Calculated properties

[r2SCAN meta-GGA] SmNbN2 (Pnma), (011) surface: workfunction = 2.22 eV
[r2SCAN+rVV10] AlSbO₃ (No. 148), at a temperature of 300 K: κ_L = 31 W/m·K, lattice thermal conductivity without isotope scattering = 31 W/m·K, lattice thermal conductivity including grain-boundary scattering (100 nm grains) = 10 W/m·K, phonon thermal diffusivity D_ph = 15 mm²/s, C_V = 2.11 MJ/(m³ K), anharmonic linewidth/frequency (heat-capacity-weighted, %) = 1.0
[HSE06 hybrid DFT] Na2Li2IrO4 (C2/m): calculated min. direct gap = 1.60 eV
[HSE06+SOC] CuPSe4 (C2/c): intrinsic electron or hole concentration at 600 K = 2.7e+15 cm^-3, intrinsic electron or hole concentration at 900 K = 3e+17 cm^-3
[r2SCAN meta-GGA] FeY₂Ge₄ (No. 38) (remark: metallic, and in good metals electrons carry most of the heat): K/μ = 1.69, longitudinal elastic wave velocity (v_l) = 4.82 km/s, S-wave velocity V_S = 2.77 km/s, mean sound velocity v_m = 3.08 km/s, θ_D = 340 K, κ_min = 0.79 W/m·K
[PET-OMat-S (machine-learned potential)] Pd₇Co (No. 225): v_L (polycrystal) = 4.492 km/s, transverse acoustic velocity v_T in polycrystalline form = 2.157 km/s, Debye temperature (elastic) = 293.6 K
[PET-MAD-S 1.6 (machine-learned potential)] NaRa2O6Br (Fm-3m): softest optical mode frequency at q = 0 (negative if unstable) = 97.24 cm⁻¹
[TM] AgRh₂Ti₃ (No. 123): spin polarization around the Fermi energy = 6.93 %, largest atomic spin magnetic moment = 0.536 μB
[r2SCAN meta-GGA] RhMnBaO₆ (No. 149): formation enthalpy = -1.70 eV per atom
[SCAN] M'-type TaYO₄ (remark: doubtful: it includes the strain energy of another functional's geometry): formation enthalpy = -3.62 eV per atom [observed: formation enthalpy -2067 kJ/mol (M' monoclinic, powder, 298 K, oxide melt solution calorimetry with literature oxide enthalpies)]
[r2SCAN meta-GGA] Al₅Ga₃La₂ (No. 115): bulk modulus K = 74 GPa
[r2SCAN meta-GGA] ThHTe (No. 129): formation enthalpy = -1.00 eV per atom